Simulation summary

Crystal, Symmetry, Case, Theory, Remark, Result, experiment
zircon-type LuPO₄, -, -, r²SCAN, -, high-frequency relative permittivity 3.17; frequency of the lowest-lying optic mode at the zone centre 120 1/cm; maximum zone-center phonon frequency with LO-TO splitting 1193 1/cm; mean polar phonon frequency 243 1/cm, -
orthorhombic BaY₂O₄, Pnma, -, r²SCAN, -, E_form -3.58 eV/atom, -
Ti6PbBi, F4132, -, r²SCAN, -, E_form -0.17 eV/atom, -
orthorhombic Ba₂ZnP₂, Ibam, -, a fit to the RPA's screening (on r2SCAN's bands), -, screening parameter 1.20 Å⁻¹, -
Ti2CuAg, P4/mmm, -, r²SCAN, doubtful, average Fermi velocity 3.133 10⁵ m/s, -
trigonal La₃Mn₂NbO₉, P-3m1, -, r2SCAN+U, -, computed lowest direct bandgap 1.17 eV, -
tetragonal ordered CsMg₀.₅Hg₀.₅F₃, P4/mmm, -, HSE, -, computed lowest direct bandgap 4.90 eV, -
tetragonal HfTiCN, P4/mmm, -, GGA-PBEsol, -, mean density of states in a window of roughly ±0.2 eV centred on EF 0.283 states/eV per atom; average Fermi velocity 6.881 10⁵ m/s; modulus of rigidity (Hill average) 200.7 GPa; E_Hill 483.2 GPa; single-crystal elastic constant C11 551.7 GPa; single-crystal elastic constant C12 183.7 GPa, -
cubic AuAgIn, F-43m, -, GGA-PBEsol, -, mean density of states in a window of roughly ±0.2 eV centred on EF 0.390 states/eV per atom; average Fermi velocity 11.27 10⁵ m/s; modulus of rigidity (Hill average) 1.68 GPa; E_Hill 5.01 GPa; single-crystal elastic constant C11 90.64 GPa; single-crystal elastic constant C12 87.82 GPa, -
fcc Ir, Fm-3m, -, PET-OMAD-S (machine-learned potential), -, modulus of rigidity (Hill average) 260.1 GPa; E_Hill 637.1 GPa; single-crystal elastic constant C11 675.4 GPa; single-crystal elastic constant C12 240.9 GPa; single-crystal elastic constant C44 293.4 GPa; highest zone-center phonon frequency of the computed cell 186.3 1/cm, "shear modulus = 214 GPa, Young's modulus = 530 GPa, C11 = 600 GPa (fcc, 298 K, adiabatic), C12 = 242 GPa (single crystal, 300 K), C44 = 270 GPa (0 K)"
tetragonal BiThTe, P4/nmm, -, r²SCAN, -, bulk resistivity at room temperature 23.2 μΩ·cm, -
rhombohedral CuRhO₂, R-3m, -, GGA-PBEsol, without LO-TO splitting, top zone-centre optical mode 407 1/cm, -
trigonal ordered Cs₀.₅Na₀.₅ReO₄, P-3m1, -, r²SCAN, -, volumetric mass density 4.28 g/cm^3; E_coh 5.30 eV/atom, -
cubic RbTaO₃, -, -, GGA-PBE, -, volumetric mass density 7.77 g/cm^3; decomposition energy (negative if stable) 62 meV per atom; E_coh 6.21 eV/atom, -
Ti2ZnB2, Cmmm, -, GGA-PBEsol, -, electrical resistivity of a square nanowire 8 nm wide at 300 K 25.0 μΩ·cm, -
alpha-Zr, P63/mmc, at 6 GPa, PET-OMAD-S (machine-learned potential), -, V/N 21.1 A^3/atom, Zr (P63/mmc) at ambient pressure: volume = 23.28 Å³/atom (diffraction)
hexagonal Li₂BC, P6₃/mmc, -, r2SCAN+rVV10, -, width of the transparency window above the lowest plasmon 0.37 eV; spectral bandwidth of optical hyperbolicity 1.33 eV; chroma C* 68; perceptual lightness L* 82; redness (a*) -14; CIE b* 66, -
Fe4SiO5(PO4)F, Cc, -, r2SCAN+U, -, volumetric mass density 4.15 g/cm^3; decomposition energy (negative if stable) 40 meV per atom, -
NiAs-type IrSn, -, +1.6% equibiaxial strain in (0001), GGA-PBEsol, -, a 4.044 angstrom; c-axis lattice parameter 5.520 angstrom; volumetric mass density 13.21 g/cm^3; mean distance to the closest neighbouring atom 2.712 angstrom; minimum first-shell distance around Ir 2.712 angstrom; longest Ir bond length in the first coordination shell 2.760 angstrom, "unstrained IrSn (NiAs type, P63/mmc): a = 3.98, c = 5.56 Å"
hexagonal La2O2S, P-3m1, "+4.5% biaxial strain in the (0001) plane, other dimensions held", GGA-PBEsol, -, orientationally averaged effective hole mass (harmonic average) 1.887 mₑ; energy relative to the unstrained structure 52.36 meV per atom; average in-plane stress (tensile positive) 8.733 GPa, -
hexagonal Sr₄OCl₆, P6₃mc, -, r2SCAN+rVV10, -, magnetic moment 0.00 μ_B/atom, -
Tc3P, I-4, -, r²SCAN, -, magnetic moment 0.00 μ_B/atom, -
triclinic ordered ReSe₁.₅S₀.₅, P-1, -, r2SCAN+rVV10, -, E_form -0.52 eV/atom, -
tetragonal YIr₂Ge₂, I4/mmm, -, GGA-PBEsol, -, smallest principal value of the phonon-limited resistivity tensor at 300 K 15.50 μΩ·cm; ρ_max/ρ_min over crystal directions 2.63; Ziman resistivity ρe-ph at T = 77 K 4.78 μΩ·cm; phonon-limited (1/ρ)(dρ/dT) at T = 300 K 0.355 % per K; electron mean free time in the Drude model at 300 K 10.1 fs; DFT-PBEsol intraband plasma frequency 4.29 eV, -